Computed values

- sigma-phase Ta2Al: r2SCAN volume 17.0 A^3/atom
- AuInAg2 in P4/mmm: PBEsol volume 18.1 A^3/atom
- filled skutterudite CeFe4P12: r2SCAN volume 13.8 A^3/atom
- hcp Pb: r2SCAN volume 31.0 A^3/atom [measured: volume = 29.31 Å³/atom (diffraction)]